DFT results

DFT (r2SCAN) gives Gd2Co3Zn14 (space group R-3m) a largest magnetic moment from the spin density integrated over an atomic sphere of 7.15 μB.

DFT (r2SCAN) gives orthorhombic TiCrCuS₄ (space group #46) a largest magnetic moment from the spin density integrated over an atomic sphere of 2.71 μB and an altermagnetic stabilisation energy, min E_other − min EAM of -26 meV per magnetic atom.

DFT (r2SCAN) gives orthorhombic AlCrGe (space group #43) a largest magnetic moment from the spin density integrated over an atomic sphere of 2.72 μB, an average spin splitting within 1 eV below the valence band maximum of 0.101 eV, an avg. spin splitting (CBM to CBM + 1 eV) of 0.078 eV, a highest degree of spin polarisation of an electric current of 7 % and an altermagnetic stabilisation energy, min E_other − min EAM of 65 meV per magnetic atom.

r²SCAN+U gives monoclinic Ni₃PtO₈B₂ (space group #12) a largest magnetic moment from the spin density integrated over an atomic sphere of 1.71 μB.

r²SCAN+U gives monoclinic SrGeMoO₅ (space group #15) a largest magnetic moment from the spin density integrated over an atomic sphere of 1.08 μB and an altermagnetic stabilisation energy, min E_other − min EAM of -116 meV per magnetic atom.

r²SCAN+U gives Zn3MnO4 (space group I-42m) a largest magnetic moment from the spin density integrated over an atomic sphere of 4.04 μB.

DFT (r2SCAN) gives monoclinic ZnCoY₃ (space group #12) a largest magnetic moment from the spin density integrated over an atomic sphere of 1.14 μB.

DFT (r2SCAN) gives orthorhombic IrRh₆Cr₅ (space group #71) a largest magnetic moment from the spin density integrated over an atomic sphere of 2.88 μB.

DFT (r2SCAN) gives monoclinic NiAg₂O₂ (space group #12) a largest magnetic moment from the spin density integrated over an atomic sphere of 0.89 μB.

r²SCAN+U predicts that monoclinic NiCuF₄ (space group #7) has a largest magnetic moment from the spin density integrated over an atomic sphere of 1.75 μB, an average spin splitting within 1 eV below the valence band maximum of 0.029 eV, an avg. spin splitting (CBM to CBM + 1 eV) of 0.029 eV and an altermagnetic stabilisation energy, min E_other − min EAM of 2.1 meV per magnetic atom.

r²SCAN+U+rVV10 gives trigonal CrPbCsCl₆ (space group #149) a largest magnetic moment from the spin density integrated over an atomic sphere of 2.74 μB.

r²SCAN+U gives rhombohedral CrGa₃Cd₂O₈ (space group #166) a largest magnetic moment from the spin density integrated over an atomic sphere of 2.49 μB.

DFT (r2SCAN) predicts that triclinic PdAc₃O₆ (space group #2) has a largest magnetic moment from the spin density integrated over an atomic sphere of 0.40 μB.

DFT (r2SCAN) gives tetragonal Pt₆CoMn (space group #123) a largest magnetic moment from the spin density integrated over an atomic sphere of 4.13 μB.

r²SCAN+U predicts that hexagonal Mn₄Sr₃RaO₁₂ (space group #187) has a largest magnetic moment from the spin density integrated over an atomic sphere of 2.55 μB, an average spin splitting within 1 eV below the valence band maximum of 0.009 eV, an avg. spin splitting (CBM to CBM + 1 eV) of 0.003 eV and an altermagnetic stabilisation energy, min E_other − min EAM of 2.1 meV per magnetic atom.

DFT (r2SCAN) gives orthorhombic RhMn₂Sc₃Ge₃ (space group #38) a largest magnetic moment from the spin density integrated over an atomic sphere of 3.64 μB and an altermagnetic stabilisation energy, min E_other − min EAM of -29 meV per magnetic atom.

DFT (r2SCAN) gives monoclinic Cu₂CoLa₈ (space group #12) a largest magnetic moment from the spin density integrated over an atomic sphere of 1.60 μB.

r²SCAN+rVV10 predicts that rhombohedral ScCe₃Rb₄S₈ (space group #166) has a largest magnetic moment from the spin density integrated over an atomic sphere of 0.99 μB.

r²SCAN+U predicts that Hg2Ni2OF6 (space group Fd-3m) has a largest magnetic moment from the spin density integrated over an atomic sphere of 1.74 μB, an average spin splitting within 1 eV below the valence band maximum of 0.041 eV, an avg. spin splitting (CBM to CBM + 1 eV) of 0.003 eV and an altermagnetic stabilisation energy, min E_other − min EAM of 0.3 meV per magnetic atom.

DFT (r2SCAN) predicts that Y2NbRuSi2 (space group P-4m2) has a largest magnetic moment from the spin density integrated over an atomic sphere of 0.16 μB.

r²SCAN+U gives trigonal Os₂NiNa₃O₉ (space group #164) a largest magnetic moment from the spin density integrated over an atomic sphere of 1.74 μB.

DFT (r2SCAN) predicts that LiYb(CO3)2 (space group C2/c) has a largest magnetic moment from the spin density integrated over an atomic sphere of 0.88 μB.

DFT (r2SCAN) gives orthorhombic Mn₂LaB₆ (space group #71) a largest magnetic moment from the spin density integrated over an atomic sphere of 2.22 μB.

DFT (r2SCAN) gives orthorhombic RuRb₃O₃ (space group #63) a largest magnetic moment from the spin density integrated over an atomic sphere of 0.49 μB.

r²SCAN+rVV10 gives rhombohedral TiSiTe₃ (space group #148) a largest magnetic moment from the spin density integrated over an atomic sphere of 0.82 μB.

DFT (r2SCAN) gives hexagonal ZnFe₃Hf₂ (space group #194) a largest magnetic moment from the spin density integrated over an atomic sphere of 2.37 μB and an altermagnetic stabilisation energy, min E_other − min EAM of -284 meV per magnetic atom.

DFT (r2SCAN) predicts that tetragonal GaCrV₂ (space group #123) has a largest magnetic moment from the spin density integrated over an atomic sphere of 1.54 μB.

DFT (r2SCAN) predicts that rhombohedral Al₂Ga₂Co₃ (space group #166) has a largest magnetic moment from the spin density integrated over an atomic sphere of 0.93 μB.

DFT (r2SCAN) predicts that tetragonal Mn₅Si₃ (space group #107) has a largest magnetic moment from the spin density integrated over an atomic sphere of 2.94 μB. Experimentally, Mn5Si3 (P63/mcm) has an ordered moment of 2.3 μB (for Mn, the largest of the sites' moments).

DFT (r2SCAN) gives orthorhombic Au₆Pd₅Cr (space group #71) a largest magnetic moment from the spin density integrated over an atomic sphere of 3.68 μB.

DFT (r2SCAN) gives hexagonal Co₃SrGe₂ (space group #194) a largest magnetic moment from the spin density integrated over an atomic sphere of 2.09 μB, an average spin splitting within 1 eV below the valence band maximum of 0.017 eV, an avg. spin splitting (CBM to CBM + 1 eV) of 0.019 eV, a highest degree of spin polarisation of an electric current of 0.0 % and an altermagnetic stabilisation energy, min E_other − min EAM of 3.9 meV per magnetic atom.

r²SCAN+U+rVV10 predicts that trigonal Mn₂PbCs₃Cl₉ (space group #164) has a largest magnetic moment from the spin density integrated over an atomic sphere of 4.46 μB.